DFT results

| Formula | Symmetry | Case | Functional | Remark | Result | lab value |
|---|---|---|---|---|---|---|
| scheelite-type NaReO4 | - | - | r2SCAN+rVV10 | - | ΔH_f -2.00 eV per atom | formation enthalpy -1057.1 kJ/mol (298 K) |
| Li4ZnP2 | R3m | - | DD-RSH-CAM with spin-orbit coupling | - | calculated DD-RSH-CAM minimum direct gap minus fundamental gap 0.14 eV | - |
| YBi2O3Cl3 | P21/m | - | r2SCAN+D4 | - | crystal density 6.62 g/cm³; energy above the convex hull of competing phases 7 meV/atom | - |
| FeSeS | P21/c | - | HSE06 | - | calculated E_g^dir 2.37 eV | - |
| B2 RhAl | Pm-3m | - | PET-OMat-S (machine-learned potential) | - | ΔH_f -1.09 eV per atom | formation enthalpy -212.7 kJ/mol (powder, direct synthesis calorimetry) |
| Ni2TiTe2 | P-3m1 | - | PBE | - | net spin moment 0.00 μB/atom | - |
| 3C-SiC | F-43m | (110) in-plane biaxial strain of +3% | PBEsol | - | crystal density 3.061 g/cm³; average distance from each atom to its closest neighbor 1.903 angstrom; shortest Si–neighbor distance in the first coordination shell 1.903 angstrom; d_max from Si to its first coordination shell 1.935 angstrom; ε_⊥ (normal to the (110) plane) -0.776 % | unstrained SiC (β, F-43m): density 3.22 g/cm³ (X-ray density) |
| RbAgI2 | Cmcm | - | r²SCAN | - | calculated band gap 2.55 eV | - |
| TiPdP | Pnma | - | r²SCAN | the magnetic order is undecided | highest magnetic moment on any atom 0.58 Bohr magnetons; magnetization 0.22 T; spin polarization ratio at the Fermi energy (absolute value) 9 %; magnetic energy difference ΔE = E_other − E_FM (lowest-energy other order) 1 meV per magnetic atom | - |
| Eu2Ga3Si | P6/mmm | - | r²SCAN | - | volume 23.0 Å³ per atom | - |
| defect chalcopyrite CdGa2S4 | I-4 | - | PBEsol | without LO-TO splitting | highest-frequency Γ mode without LO–TO splitting 359 cm⁻¹ | highest zone-centre phonon 363 cm⁻¹ (single crystal, room-temperature Raman) |
| ordered In0.5Al0.5N | R3m | (0001) plane strained biaxially by +1.6%, remaining dimensions unchanged | r²SCAN | - | calculated minimum direct energy gap 1.205 eV | In0.5Al0.5N (alloy, wurtzite, P63mc): optical gap 2.56 eV (film, sputtered on sapphire, degenerate n-type 10^20-10^21 cm-3, Burstein-Moss shifted) |
| Rb2BaZnF6 | P4/mmm | - | PBEsol | - | calculated minimum direct energy gap 3.869 eV | - |
| B2 AuZn | - | (001) in-plane biaxial strain of +0.8% | CHGNet 0.3.0 (machine-learned potential) | - | volume 16.3 Å³ per atom | unstrained AuZn (Pm-3m): volume 15.58 Å³/atom (diffraction) |
| ordered Sn0.75Ge0.25C | - | 2D sheet | SCAN | - | valence band maximum below the vacuum level 4.77 eV | - |
| α-Cr2O3 | - | - | PBE | - | modulus of elasticity in shear 99.5 GPa; Young's modulus of elasticity 257 GPa | shear modulus 129 GPa, Young's modulus 276 GPa (probably elevated) |
| CsBa2Co2F9 | R3m | - | r²SCAN | - | crystal density 5.44 g/cm³; energy above the convex hull of competing phases 10 meV/atom; cohesive energy of the solid 4.77 eV per atom | - |
| Li4Fe6O11 | C2/m | - | r²SCAN | - | ΔH_f -1.81 eV per atom | - |
| inverse perovskite Lu3InN | - | - | r²SCAN | - | modulus of elasticity in shear 80 GPa; Young's modulus of elasticity 190 GPa | - |
| Na5CaSnSb | R3m | - | r2SCAN+rVV10 with independent particles and r2SCAN+rVV10's gap | - | high-frequency dielectric constant ε_∞ in the independent-particle approximation 11.77; spread in the absorption edge across light polarizations 0.17 eV | - |
| 2H-CuInO2 | P63/mmc | at 2 GPa | PBEsol | without LO-TO splitting | highest-frequency Γ mode without LO–TO splitting 724 cm⁻¹ | CuInO2 (3-layer polytype, R-3m) at ambient pressure: highest zone-centre phonon 678 cm⁻¹ (powder, Raman) |
| Rb2CaSnPo4 | Cmc21 | - | r2SCAN+rVV10 | - | calculated band gap 0.97 eV | - |
| Sr2YOsO6 | P21/c | - | r²SCAN | - | ΔH_f -2.75 eV per atom | - |
| Na2Hg3PbBi4 | P4/mmm | - | r²SCAN | - | width of the spectral range with hyperbolic behavior 0.00 eV; CIE 1976 a,b chroma 3; lightness in CIE L*a*b* colour space 85; colour coordinate a* 0.00; yellowness (b*) -3; minimum principal-axis plasma energy ħω_p,min 1.98 eV | - |
| ThBi | Pm-3m | - | PBE | - | ΔH_f -0.55 eV per atom | - |
| LiAg2O4 | P2/m | - | r2SCAN+rVV10 | - | calculated band gap 0.00 eV | - |
| rock-salt HgTe | Fm-3m | - | PBE | - | crystal density 9.41 g/cm³; energy above the convex hull of competing phases 154 meV/atom; cohesive energy of the solid 1.31 eV per atom; electronic DOS g(E_F) 0.67 per eV per atom | HgTe (F-43m): density 8.17 g/cm³, cohesive energy 1.6 eV per atom (298 K) |
| GdPaAs2 | P4/mmm | - | r²SCAN | - | crystal density 9.08 g/cm³; energy above the convex hull of competing phases 8 meV/atom; cohesive energy of the solid 5.50 eV per atom | - |
| BaAu2H2 | P-6m2 | - | r²SCAN | - | net spin moment 0.00 μB/atom | - |
| TbMnWO6 | P21/c | - | r2SCAN+U | 4f moments left out | net spin moment 0.44 μB/atom | - |
| CsAsF4 | P-421m | - | r²SCAN | - | volume 21.5 Å³ per atom | CsAsF4 (P21): volume 21.10 Å³/atom (diffraction) |
| TlLaMo2O8 | I-4 | - | r²SCAN | - | volume 15.4 Å³ per atom | - |